Computed values

## RbLuO2 [No. 166], element: Lu
PET-MAD, harmonic, on a structure that the potential relaxed and DFT didn't results
1D u_rms (Lu, 298 K, ML potential): 0.066 Å

## rocksalt TiN [No. 225]
MEAM (force field) results
remark: without LO-TO splitting
highest phonon wavenumber at q = 0 (without LO–TO splitting): 545 cm⁻¹

## InNbF6 [No. 148]
r²SCAN+rVV10 results
magnetic moment: 0.0 μB per atom

## WTc2Ge (110) surface [No. 225]
r²SCAN+rVV10 results
E_vac − EF: 4.7 eV

## Te3SeO8 [No. 2]
r²SCAN+D4 results
magnetic moment: 0.0 μB per atom

## ordered In0.5Al0.5P [No. 115], +2% (001) biaxial strain
GLLB-SC results
calculated smallest direct gap: 2.492 eV
experiment: In0.5Al0.5P (alloy, F-43m): smallest direct gap 2.69 eV (film, 5 K)

## Gd2NiCu3 [Pmc21]
DFT (PBE) results
density: 8.65 g/cm^3
formation energy ΔEcp relative to the most competing phases: 12 meV atom⁻¹
atomization energy per atom: 4.06 eV/atom
total DOS at the Fermi energy: 0.65 per eV per atom

## δ-Al3Ni2
DFT (PBE) results
atomic volume: 14 A^3/atom

## KPbI3F2 [No. 107]
r2SCAN meta-GGA results
magnetic moment: 0.0 μB per atom

## Zr3Se4 [No. 65]
DFT (PBEsol) results
magnetic moment: 0.0 μB per atom

## Y2ReTc3 [No. 194]
r2SCAN meta-GGA results
density: 9.90 g/cm^3
formation energy ΔEcp relative to the most competing phases: 10 meV atom⁻¹
atomization energy per atom: 5.94 eV/atom
total DOS at the Fermi energy: 1.05 per eV per atom

## WMo2B2 [P4/mbm]
r2SCAN meta-GGA results
atomic volume: 11 A^3/atom

## rutile HfO2, +1.5% (001) biaxial strain
DFT (PBE) results
energy relative to the unstrained structure: 6.093 meV atom⁻¹
average in-plane stress (tensile positive): 5.100 GPa

## AlBNAs [No. 160], +0.8% (10-10) biaxial strain
DFT (PBEsol) results
lowest zone-centre optic mode frequency (negative when imaginary): 152.3 cm⁻¹

## monoclinic LiMnO2 [C2/m]
r²SCAN+U results
density: 4.22 g/cm^3
experiment: LiMnO2 (orthorhombic, Pmmn): density 4.2 g/cm³

## natalyite (NaVSi2O6)
r²SCAN+U results
largest linear strain after removal of all sodium: 5.3 %

## AgGa [No. 187]
DFT (PBEsol) results
density: 8.913 g/cm^3
mean nearest-neighbour distance: 2.767 Å
unit-cell parameter a: 2.964 Å
c-axis length: 4.350 Å
mean bond length between the Ga site and its 12 nearest neighbours: 2.865 Å

## wurtzite ZnSe [P63mc]
DFT-LDA results
density: 5.55 g/cm^3
experiment: density 5.26 g/cm³ (wurtzite, 300 K)

## Li2BeSiO4 [No. 7]
r2SCAN meta-GGA results
magnetic moment: 0.0 μB per atom

## WC-type NbN [No. 187]
PET-OMAD-S (machine-learned potential) results
atomic volume: 11 A^3/atom
experiment: volume 10.44 Å³/atom (diffraction)

## MnRuAl [Cmmm], transition: Curie
PBE linear response results
Weiss constant θ from linear-response Jij: -949 K
magnon band width W_mag (linear-response method): 160 meV

## CuSnF6 [P-1]
r2SCAN meta-GGA results
ΔE for F2 release: 5.74 eV per molecule
first-step weight loss due to F2 release: 21.4 %

## Ba2SnTiO6 [No. 123], ε_biax = -3% in the (001) plane, all other strains zero
DFT (PBE) results
remark: doubtful
me*: 0.64 m_e

## ordered PbHf0.5Ti0.5O3 [No. 99]
r2SCAN meta-GGA results
electron DOS mass: 3.73 m_e
m*e along the lightest axis: 0.80 m_e
interband spacing to the next-higher band at the electron band edge: 1.04 eV
DOS effective mass md* for holes: 1.03 m_e
mh* along the lightest direction: 0.50 m_e
mh* along the heaviest direction: 1.15 m_e